DFT results

Formula & Symmetry & Case & experimental value & Theory & Remark & Result \\
\hline
NiAgIn4 & P4/mmm, No. 123 & at 1.5 GPa & - & r2SCAN meta-GGA & - & change in volume -1.931 % \\
SrTi2Ir2 & I4/mmm, No. 139 & - & - & r2SCAN meta-GGA & - & field gradient Vzz (Sr) 3.20 ×10²¹ V/m²; field gradient's asymmetry (Sr) 0.00; quadrupole coupling size (Sr) 23.6 MHz; highest NQR line (Sr) 3.94 MHz; field gradient Vzz (Ti) 4.11 ×10²¹ V/m²; field gradient's asymmetry (Ti) 0.00 \\
δ-TaN & Fm-3m & at 5 GPa & - & OFR2 & - & density of states within about 0.2 eV of the Fermi level 0.408 states/eV per atom; mean Fermi velocity 9.927 10⁵ m/s \\
beta-GaSe & P6_3/mmc, No. 194 & -1.5% uniaxial strain along [1-100] & unstrained GaSe (P63/mmc): volume 24.24 Å³/atom (diffraction) & rVV10 & - & volume 25.5 Å³/atom \\
C6H12N6O9Pb & P-1 & - & volume 9.94 Å³/atom (110 K, diffraction) & r2SCAN+rVV10 & - & volume 9.6 Å³/atom \\
Sr2Pd2In3 & C2/m, No. 12 & - & - & r2SCAN meta-GGA & metallic, and in good metals electrons carry most of the heat & bulk over shear modulus 2.20; longitudinal sound speed 3.59 km/s; transverse sound speed 1.91 km/s; mean sound speed 2.14 km/s; Debye temperature 217 K; minimum lattice thermal conductivity 0.48 W/(m K) \\
Cu4Au4Ga & I4/mmm & - & - & r2SCAN meta-GGA & - & quadrupole coupling size (Ga) 3.28 MHz; highest NQR line (Ga) 1.64 MHz \\
La3Co7Pd2 & R-3m, No. 166 & - & - & PBEsol+SOC & - & density of states within about 0.4 eV of the Fermi level 1.196 states/eV per atom; largest spin moment on one atom 1.353 μB; largest orbital moment on one atom, in size 0.098 μB \\
RuC4O4 & Ibam & electrons & - & r2SCAN + SOC & - & highest power factor over relaxation time (300 K) 39 ×10¹⁰ W/(m K² s); highest power factor over relaxation time (600 K) 52 ×10¹⁰ W/(m K² s); highest power factor over relaxation time (900 K) 53 ×10¹⁰ W/(m K² s) \\
ScHf4Co5 & P4/mmm, No. 123 & - & - & r2SCAN meta-GGA & - & mean Bader basin volume (Sc) 11.0 Å³; mean Bader basin volume (Hf) 14.0 Å³; mean Bader basin volume (Co) 18.3 Å³ \\
LaMnSbO6 & P312 & -2% biaxial strain in the (10-10) plane & - & DFT (PBEsol) & - & lowest optical phonon at the zone centre (negative if imaginary) 114.2 cm⁻¹ \\
NiCoS2 & R-3m, No. 166 & - & - & r2SCAN meta-GGA & - & formation energy -0.29 eV/atom \\
Y2GeMoO8 & I-4, No. 82 & - & - & r2SCAN meta-GGA & - & static dielectric constant 15.6 \\
KNa2ThF8 & I-4m2, No. 119 & - & - & r2SCAN meta-GGA & - & nearest neighbours (Th–F) 2.33 Å; nearest neighbours (Na–F) 2.45 Å; nearest neighbours (K–F) 2.60 Å \\
zirconium carbide (100)/holmium nitride (100) junction & - & - & - & r2SCAN+rVV10 & - & shortest distance across 2.35 Å; interface dipole 1.06 eV \\
TbFe6Ge6 & Cmcm & - & - & r2SCAN meta-GGA & - & bulk modulus 129 GPa \\
Bi2Se3O10(110)/calcium dialuminate (11-1) junction & - & - & - & r2SCAN+rVV10 & - & shortest distance across 1.83 Å \\
RbCuO & I4/mmm & (101) surface, ending in half a plane of Rb over O & - & r2SCAN meta-GGA & - & outer atoms move out from slab middle (Rb) -0.07 Å \\
Ca3ZrSi2O9 & P21/c & Ca on Zr's site, in the growth that favours it most & - & r2SCAN with HSE06 band edges & - & formation energy with Fermi level at valence band top (charge -1) 4.88 eV; formation energy with Fermi level at valence band top (charge -2) 6.81 eV \\
TbTm3(PO4)4 & Cm, No. 8 & - & - & r2SCAN shifted to the HSE06 gap & 4f levels left out & onset of direct absorption at 1 per μm 8.30 eV; calculated onset above band gap 0.22 eV; onset of direct absorption at 10 per μm 8.49 eV; direct absorption at 589 nm 0.00 per μm; efficiency of an ideal solar cell 0.5 μm thick by direct absorption 0.0 % \\
Pd2Sn4Sb & R-3m, No. 166 & - & - & r2SCAN meta-GGA & - & width of hyperbolic range 0.00 eV; mean interband ε2 from 800 to 2500 nm 49 \\
I41/amd Sn(110) on P42/mnm RuO2(100), fit 2 & - & - & - & r2SCAN+rVV10 & - & work of separation 2.01 J/m²; shortest distance across 2.02 Å; contact potential -1.59 eV \\
Mg3Zn5S5Se3 & P3m1, No. 156 & neutral Se vacancy (site 1 of 3), 64-atom cell, from the pure elements & - & r2SCAN+SOC & doubtful: it includes the strain energy of another functional's geometry & formation energy 3.84 eV \\
Tl2CdMoF6 & Fm-3m & - & - & r2SCAN+U & - & mean Bader charge (Tl) 0.77 e; mean Bader charge (Cd) 1.24 e; mean Bader charge (Mo) 2.10 e; mean Bader charge (F) -0.81 e \\
kambaldaite (NaNi4(CO3)3(OH)3·3H2O) & - & - & density 3.18 g/cm³ (kambaldaite) & r2SCAN+U+rVV10 & - & shear modulus 38.5 GPa; Young's modulus 97.6 GPa; Poisson ratio 0.27; density 3.26 g/cm³; hydrostatic bulk modulus 70.4 GPa; universal anisotropy index 0.13 \\
Ac4Bi2N2S & C2/m, No. 12 & - & - & r2SCAN+rVV10 & - & nearest neighbours (Ac–N) 2.38 Å; nearest neighbours (Ac–S) 3.01 Å; nearest neighbours (Bi–Bi) 3.17 Å \\
Li4CaLaInTe2 & P4/nmm, No. 129 & (001) slab & - & r2SCAN meta-GGA & - & work function 2.85 eV \\
ScInAlN3 & P2/m, No. 10 & Si dopant on an Al site, 1 in 4 & - & r2SCAN meta-GGA & - & substitution energy 2.19 eV \\
Pd6Au5In & Cmmm, No. 65 & - & - & r2SCAN meta-GGA & - & states at the Fermi level per eV per atom of its element (Pd 4d) 0.24; states at the Fermi level per eV per atom of its element (Au 5d) 0.12; states at the Fermi level per eV per atom of its element (In 5s) 0.10; states at the Fermi level per eV per atom of its element (In 5p) 0.23 \\
rutile TiO2 & - & Al interstitial defect, in the growth that favours it most & - & r2SCAN with HSE06 band edges & further charges may be stable & formation energy with Fermi level in mid gap -2.87 eV \\
Nb4Mn3Ru & Pmmm, No. 47 & - & - & r2SCAN meta-GGA & - & volume 14.6 Å³/atom \\
Li2BrCl & P3m1 & - & - & r2SCAN meta-GGA & - & hole mass (in the ab plane) 1.6 m_e; hole mass (along c) 33 m_e \\